First-principles data

compound & space group & case & theory & result & measured \\
\hline
L12 ScPt3 & Pm-3m & +4.5% uniaxial strain along [001] & LDA & lowest zone-centre optic mode frequency (negative when imaginary) 110.9 cm⁻¹ & - \\
WV2 & Fd-3m & - & PBEsol & lowest zone-centre optic mode frequency (negative when imaginary) 150.7 cm⁻¹; total EPC strength λ 0.313; mean free path l_e of conduction electrons at room temperature 8.586 nm & - \\
HfNiGe & F-43m & - & PET-OMat-S (machine-learned potential) & lowest zone-centre optic mode frequency (negative when imaginary) 191.5 cm⁻¹ & - \\
hcp rhenium & P63/mmc & - & PET-MAD-S 1.6 (machine-learned potential) & lowest zone-centre optic mode frequency (negative when imaginary) 116.1 cm⁻¹ & - \\
Al4PAs3 & I-42m & - & GFN1-xTB (tight binding) & lowest zone-centre optic mode frequency (negative when imaginary) 67.47 cm⁻¹ & - \\
diamond cubic elemental tin & - & (001) biaxial strain, ε = -3% & MACE-MPA-0 (machine-learned potential) & lowest zone-centre optic mode frequency (negative when imaginary) 156.5 cm⁻¹ & - \\
LaBiSc2O6 & P-3m1 & - & SevenNet-0 (machine-learned potential) & lowest zone-centre optic mode frequency (negative when imaginary) 47.60 cm⁻¹ & - \\
calcite (calcium carbonate) & - & under uniaxial strain of +3% in the [0001] direction & PBEsol & lowest zone-centre optic mode frequency (negative when imaginary) 92.98 cm⁻¹; average κ_L at room temperature 2.937 W/m-K; κ_lat ⊥ c at room temperature 2.914 W/m-K; c-axis κ_lat at room temperature 2.983 W/m-K; average lattice thermal conductivity of the isotopically pure crystal at room temperature 2.949 W/m-K & unstrained CaCO3 (calcite, R-3c): thermal conductivity = 3.6 W/(m K), thermal conductivity = 4.646 W/(m K) (in the basal plane, 298 K), thermal conductivity = 5.44 W/(m K) (single crystal, along c, 273 K) \\
disilver sulfide & Cmcm & (001) biaxial strain, ε = -0.5% & RPBE & lowest zone-centre optic mode frequency (negative when imaginary) 34.14 cm⁻¹ & - \\
AuAgIn & F-43m & - & PET-MAD-S 1.6 (machine-learned potential) & lowest zone-centre optic mode frequency (negative when imaginary) 105.5 cm⁻¹ & - \\
cubic rhenium(VI) oxide & - & under 10 GPa & MACE-MPA-0 (machine-learned potential) & lowest zone-centre optic mode frequency (negative when imaginary) 244.5 cm⁻¹ & - \\
wurtzite boron monophosphide & - & under 1.5 GPa & LDA & lowest zone-centre optic mode frequency (negative when imaginary) 212.8 cm⁻¹ & - \\
zinc-blende indium monoarsenide & - & (001) biaxial strain, ε = -1.5% & PBEsol+D3 & lowest zone-centre optic mode frequency (negative when imaginary) 221.8 cm⁻¹ & - \\
ε-titanium(II) hydride & - & - & RPBE & lowest zone-centre optic mode frequency (negative when imaginary) 1059 cm⁻¹ & - \\
TiWAl6 & Cmmm & - & PBEsol & lowest zone-centre optic mode frequency (negative when imaginary) 145.7 cm⁻¹ & - \\
MoP & P-6m2 & - & PBEsol & lowest zone-centre optic mode frequency (negative when imaginary) 410.5 cm⁻¹; e-ph resistivity at room temperature (I ∥ ab) 11.49 μΩ-cm; c-axis electron-phonon resistivity at room temperature 8.301 μΩ-cm; total EPC strength λ 0.266; mean free path l_e of conduction electrons at room temperature 11.23 nm & - \\
CdZnS2 & P-4m2 & +2.4% biaxial strain in the (001) plane & PBE+D3(BJ) & lowest zone-centre optic mode frequency (negative when imaginary) 68.26 cm⁻¹ & - \\
loellingite iron diarsenide & - & under 5 GPa & PBEsol & lowest zone-centre optic mode frequency (negative when imaginary) 131.4 cm⁻¹; average κ_L at room temperature 45.57 W/m-K; average lattice thermal conductivity of the isotopically pure crystal at room temperature 45.86 W/m-K & - \\
NbRuSb & F-43m & on the lattice of NbFeSb & PBEsol & lowest zone-centre optic mode frequency (negative when imaginary) 235.9 cm⁻¹ & - \\
CaSn2Ge2 & P-3m1 & - & PBEsol & lowest zone-centre optic mode frequency (negative when imaginary) 72.70 cm⁻¹; e-ph resistivity at room temperature (I ∥ ab) 26.54 μΩ-cm; c-axis electron-phonon resistivity at room temperature 62.80 μΩ-cm; total EPC strength λ 0.500; mean free path l_e of conduction electrons at room temperature 7.943 nm & - \\
In3PAs2 & Imm2 & - & GFN1-xTB (tight binding) & lowest zone-centre optic mode frequency (negative when imaginary) 26.34 cm⁻¹ & - \\
cubic boron nitride & - & (001) biaxial strain, ε = -1.5% & GFN1-xTB (tight binding) & lowest zone-centre optic mode frequency (negative when imaginary) 1025 cm⁻¹ & - \\
Al2AsSb & P-4m2 & under uniaxial strain of +1.2% in the [001] direction & PBEsol & lowest zone-centre optic mode frequency (negative when imaginary) 74.09 cm⁻¹; average κ_L at room temperature 35.80 W/m-K; κ_lat ⊥ c at room temperature 37.61 W/m-K; c-axis κ_lat at room temperature 32.17 W/m-K; average lattice thermal conductivity of the isotopically pure crystal at room temperature 36.40 W/m-K & - \\
cubic KSF & - & under 3 GPa & PBEsol & lowest zone-centre optic mode frequency (negative when imaginary) 91.82 cm⁻¹; average κ_L at room temperature 2.115 W/m-K; average lattice thermal conductivity of the isotopically pure crystal at room temperature 2.122 W/m-K & - \\
dicobalt phosphide & Fm-3m & - & r2SCAN & lowest zone-centre optic mode frequency (negative when imaginary) 312.5 cm⁻¹; total EPC strength λ 0.164; mean free path l_e of conduction electrons at room temperature 18.13 nm & - \\
HfNbTi2Si4 & Pmmm & - & PET-OMat-S (machine-learned potential) & lowest zone-centre optic mode frequency (negative when imaginary) -73.86 cm⁻¹ & - \\
TaW2 & I4/mmm & - & PBE & lowest zone-centre optic mode frequency (negative when imaginary) 158.3 cm⁻¹ & - \\
palladium ditelluride & P-3m1 & (0001) biaxial strain, ε = +2.4% & r2SCAN & lowest zone-centre optic mode frequency (negative when imaginary) 65.20 cm⁻¹; e-ph resistivity at room temperature (I ∥ ab) 25.10 μΩ-cm; c-axis electron-phonon resistivity at room temperature 30.70 μΩ-cm; total EPC strength λ 0.602; mean free path l_e of conduction electrons at room temperature 6.017 nm & unstrained PdTe2 (CdI2 type, P-3m1): resistivity = 60 μΩ cm (ceramic, 300 K, electrical resistivity); unstrained PdTe2 (P-3m1): electron–phonon coupling constant = 0.59 (polycrystal, by McMillan's formula, McMillan formula with mu* = 0.13); unstrained PdTe2 (layered transition metal dichalcogenide, P-3m1): resistivity = 44 μΩ cm (single crystal, in the basal plane, 295 K, four-point resistivity) \\
cubic BaF2 & Fm-3m & - & LDA & lowest zone-centre optic mode frequency (negative when imaginary) 202.4 cm⁻¹ & - \\
Tl2ClI & R-3m & - & MACE-MPA-0 (machine-learned potential) & lowest zone-centre optic mode frequency (negative when imaginary) 26.30 cm⁻¹ & - \\
cubic BaTiO3 & Pm-3m & - & PBE & lowest zone-centre optic mode frequency (negative when imaginary) -248.4 cm⁻¹ & - \\
HgZnSSe & P3m1 & - & CHGNet 0.3.0+D3(BJ) (machine-learned potential) & lowest zone-centre optic mode frequency (negative when imaginary) 32.05 cm⁻¹ & - \\